First-principles data

When LuNiC2 in P4/nmm (on the lattice of ScNiC2) is calculated with PET-OMat-S (machine-learned potential), the shear modulus (Hill average) is 116.8 GPa, the Young's modulus (Hill average) is 302.8 GPa, the elastic constant C11 is 373.9 GPa, the elastic constant C12 is 205.6 GPa, the elastic constant C13 is 149.2 GPa and the elastic constant C33 is 471.2 GPa.
We ran EAM (force field) on Ni₃Pt in I4/mmm and found that its shear modulus (Hill average) is 69.66 GPa, its Young's modulus (Hill average) is 188.1 GPa, its elastic constant C11 is 260.0 GPa, its elastic constant C12 is 183.6 GPa, its elastic constant C13 is 183.1 GPa and its elastic constant C33 is 261.8 GPa.
We ran PET-OMAD-S (machine-learned potential) on tetragonal TiPbO₃ in P4mm and found that its shear modulus (Hill average) is 42.77 GPa, its Young's modulus (Hill average) is 107.9 GPa, its elastic constant C11 is 228.6 GPa, its elastic constant C12 is 100.0 GPa, its elastic constant C13 is 71.34 GPa and its elastic constant C33 is 48.43 GPa. Experimentally, it has a Young's modulus of 81 GPa (298 K), a C11 of 235 GPa (perovskite, 300 K, Brillouin scattering), a C12 of 90 GPa (tetragonal), a C13 of 77 GPa (single crystal, Brillouin scattering) and a C33 of 66 GPa (tetragonal).
We ran MACE-MPA-0 (machine-learned potential) on Cd₂Si₂PSb₃ in C2 and found that its shear modulus (Hill average) is 15.21 GPa, its Young's modulus (Hill average) is 41.00 GPa, its highest zone-centre vibration of the computed cell is 350.7 cm⁻¹, its Poisson's ratio (Hill average) is 0.348, its longitudinal speed of sound in a polycrystal is 3.632 km/s and its transverse speed of sound in a polycrystal is 1.753 km/s.
We ran PET-OMat-S (machine-learned potential) on TiZrHf₂N₄ in P4mm and found that its shear modulus (Hill average) is 139.0 GPa, its Young's modulus (Hill average) is 351.3 GPa, its elastic constant C11 is 436.8 GPa, its elastic constant C12 is 203.0 GPa, its elastic constant C13 is 114.2 GPa and its elastic constant C33 is 495.5 GPa.
When Ba2Cu2PAs in P-6m2 is calculated with PET-MAD-S 1.6 (machine-learned potential), the shear modulus (Hill average) is 36.11 GPa, the Young's modulus (Hill average) is 89.45 GPa, the elastic constant C11 is 110.4 GPa, the elastic constant C12 is 29.77 GPa, the elastic constant C13 is 35.54 GPa and the elastic constant C33 is 91.76 GPa.
When AlV₂N in R3̄m is calculated with PET-OMat-S (machine-learned potential), the shear modulus (Hill average) is 59.57 GPa, the Young's modulus (Hill average) is 158.2 GPa, the elastic constant C11 is 244.7 GPa, the elastic constant C12 is 69.86 GPa, the elastic constant C13 is 112.5 GPa and the elastic constant C33 is 336.2 GPa.
When Sn₂CuNiPd₄ in Pmmm is calculated with SevenNet-l3i5 (machine-learned potential), the shear modulus (Hill average) is 39.80 GPa, the Young's modulus (Hill average) is 108.7 GPa and the Poisson's ratio (Hill average) is 0.365.